Measurements on BN (F-43m) find a shear modulus of 409 GPa (cubic) and a Young's modulus of 909 GPa (single crystal). With r2SCAN+rVV10, we obtain for c-BN a shear modulus of 405 GPa and a Young's modulus of 905 GPa.
Calculations on HfNi2Si2 (I4/mmm, #139) with PBEsol yield a shear modulus of 84 GPa and a Young's modulus of 219 GPa.
Calculations on LaZrSn (I4/mmm, #139) with r2SCAN yield a shear modulus of 37.6 GPa, a Young's modulus of 94.8 GPa, a Poisson ratio of 0.26, a density of 6.57 g/cm³, a hydrostatic bulk modulus of 66.1 GPa and a universal anisotropy index of 0.69.
With r2SCAN+rVV10, we obtain for Mn(SCN)2 (C2/m, #12) a shear modulus of 11.4 GPa, a Young's modulus of 29.2 GPa, a Poisson ratio of 0.28, a density of 2.33 g/cm³, a hydrostatic bulk modulus of 19.1 GPa and a universal anisotropy index of 4.0.